First-principles data

Compound, Space group, Theory, Result, lab value
InBi, P63mc, r²SCAN+rVV10, shear elastic modulus 16.1 GPa; E-modulus 42.4 GPa; Poisson's coefficient ν 0.32; mass per unit volume 7.11 g/cc; incompressibility K 38.3 GPa; Ranganathan–Ostoja-Starzewski anisotropy index 0.32, -
CdClF, R-3m, r²SCAN+rVV10, shear elastic modulus 14 GPa; E-modulus 36 GPa, -
Ni3P, Cmcm, DFT-r2SCAN, shear elastic modulus 76.8 GPa; E-modulus 206 GPa; Poisson's coefficient ν 0.34; mass per unit volume 8.01 g/cc; incompressibility K 219 GPa; Ranganathan–Ostoja-Starzewski anisotropy index 0.27, "Ni3P (I-4): density 7.833 g/cm³ (x-ray), bulk modulus 195 GPa (295 K, synchrotron XRD in a diamond anvil cell with neon)"
Co4Ni, I4/m, DFT-r2SCAN, shear elastic modulus 86 GPa; E-modulus 228 GPa, -
La2Y2Co, C2/m, DFT-r2SCAN, shear elastic modulus 11.8 GPa; E-modulus 31.6 GPa; Poisson's coefficient ν 0.34; mass per unit volume 5.53 g/cc; incompressibility K 30.9 GPa; Ranganathan–Ostoja-Starzewski anisotropy index 2.2, -
Li2SnSe3, Cc, DFT-r2SCAN, shear elastic modulus 13 GPa; E-modulus 33 GPa, -
Sc3Au2In3, P-62m, DFT-r2SCAN, shear elastic modulus 44 GPa; E-modulus 113 GPa, -
Y2P, R-3m, r²SCAN+rVV10, shear elastic modulus 30.6 GPa; E-modulus 78.0 GPa; Poisson's coefficient ν 0.28; mass per unit volume 4.21 g/cc; incompressibility K 58.1 GPa; Ranganathan–Ostoja-Starzewski anisotropy index 0.41, -
SnGeSi2, I-42d, DFT-r2SCAN, shear elastic modulus 51.5 GPa; E-modulus 125 GPa; Poisson's coefficient ν 0.21; mass per unit volume 4.26 g/cc; incompressibility K 72.7 GPa; Ranganathan–Ostoja-Starzewski anisotropy index 0.31, -
Ca3LaNi2Co2N4, Cmm2, DFT-r2SCAN, shear elastic modulus 54 GPa; E-modulus 138 GPa, -
MgAgSb, F-43m, DFT-r2SCAN, shear elastic modulus 21 GPa; E-modulus 57 GPa, "MgAgSb (I-4c2): Young's modulus 55 GPa (polycrystal, nanostructure, indentation)"
OsGeSi, P4mm, DFT-PBEsol, shear elastic modulus 77 GPa; E-modulus 202 GPa, -
Na2Fe3Cl8, R-3, r²SCAN+U, shear elastic modulus 11.5 GPa; E-modulus 30.4 GPa; Poisson's coefficient ν 0.32; mass per unit volume 2.74 g/cc; incompressibility K 28.2 GPa; Ranganathan–Ostoja-Starzewski anisotropy index 1.1, -
gamma-Ag5Zn8, -, DFT-PBEsol, shear elastic modulus 57 GPa; E-modulus 146 GPa, -
Zr2Mn3Si, P63/mmc, DFT-r2SCAN, shear elastic modulus 83.8 GPa; E-modulus 190 GPa; Poisson's coefficient ν 0.13; mass per unit volume 6.39 g/cc; incompressibility K 86.4 GPa; Ranganathan–Ostoja-Starzewski anisotropy index 0.02, -
Ba4Au3, C2/m, DFT-r2SCAN, shear elastic modulus 8.7 GPa; E-modulus 22.8 GPa; Poisson's coefficient ν 0.32; mass per unit volume 6.38 g/cc; incompressibility K 20.9 GPa; Ranganathan–Ostoja-Starzewski anisotropy index 0.26, -